formula & symmetry & lab value & theory & remark & formation energy [eV/atom] \\
\hline
orthorhombic O7P2PdZn & Imma, no. 74 & - & r²SCAN & - & -1.89 \\
tetragonal ruthenium(IV) oxide & P42/mnm, no. 136 & formation enthalpy = -305.1 kJ/mol (298 K, Kubaschewski thermochemical tables) & BLYP & - & -1.15 \\
hexagonal Ce3In3NiPt2 & P-62m, no. 189 & - & r²SCAN & - & -0.90 \\
tetragonal AlMnPd2 & P4/mmm, no. 123 & - & r²SCAN & - & -0.73 \\
tetragonal GaMnRu2 & P4/mmm, no. 123 & - & r²SCAN & - & -0.29 \\
tetragonal Br2Cu3O4Ra2 & I4/mmm, no. 139 & - & r²SCAN & - & -1.61 \\
K3SbS4 & Cmc21 & - & r2SCAN+rVV10, corrected for spin-orbit coupling & - & -1.08 \\
rhombohedral Al2MgN4Zr & R-3m, no. 166 & - & r²SCAN & - & -1.44 \\
cesium silver bismuth chloride double perovskite & Fm-3m, no. 225 & - & PBE+D3 & - & -1.48 \\
monoclinic Co2La8Pt3 & C2/m, no. 12 & - & r²SCAN & - & -0.55 \\
orthorhombic BaLaO4V & Cmcm, no. 63 & - & r²SCAN & - & -3.14 \\
MgPd2In2 & P4/mbm & - & r²SCAN & - & -0.56 \\
rock-salt YSe & Fm-3m & - & rSCAN & - & -2.03 \\
hexagonal ordered Rb2.5K0.5Bi & P-6m2, no. 187 & - & r2SCAN+rVV10 & - & -0.49 \\
SrGa2O3S & P-31c & - & r2SCANh & - & -2.21 \\
stannite Cu2GeMnTe4 & - & - & r²SCAN & - & -0.23 \\
tetragonal Se4Ti5 & I4/m, no. 87 & - & GGA-PBEsol & - & -1.14 \\
Cs2RbOCl & Cmcm & - & r2SCAN+rVV10 & - & -1.62 \\
ScCo2Ga3 & Cmcm & - & r²SCAN & - & -0.35 \\
VFe4Rh & Cmmm & - & r²SCAN & - & -0.18 \\
orthorhombic AgI2Li4N & Immm, no. 71 & - & PET-MAD-S 1.6 (machine-learned potential) & - & -0.86 \\
orthorhombic ordered Sr0.5Ca0.5Cu2O3 & Pmm2, no. 25 & - & WC & doubtful: it includes the strain energy of another functional's geometry & -1.43 \\
cubic ordered Mg0.25Hg0.75Se & P-43m, no. 215 & - & r2SCAN+rVV10 & - & -0.52 \\
rhombohedral HgSe2Zr & R-3m, no. 166 & - & r2SCAN+rVV10 & - & -1.14 \\
Ca3ZnO & Pm-3m & - & SevenNet-0 (machine-learned potential) & - & -1.34 \\
Li2S & P42/mnm & Li2S (cubic, Fm-3m): formation enthalpy = -446.9 kJ/mol (298 K) & r²SCAN & - & -1.40 \\
trigonal ordered Mg0.25Hg0.25Zn0.5S & P3m1, no. 156 & - & WC & doubtful: it includes the strain energy of another functional's geometry & -0.79 \\
Al2RuO6 & P42/mnm & - & r²SCAN & - & -2.20 \\
tetragonal AuMg2Sc & P4mm, no. 99 & - & r2SCAN+SOC & - & -0.44 \\
triclinic AgMnPd4 & P-1, no. 2 & - & MACE-MPA-0 (machine-learned potential) & - & -0.15 \\
tetragonal Ba2CdF2Te2 & P-4m2, no. 115 & - & r2SCAN+rVV10 & - & -2.59 \\
LaSnO & P4/nmm & - & r²SCAN & - & -2.36 \\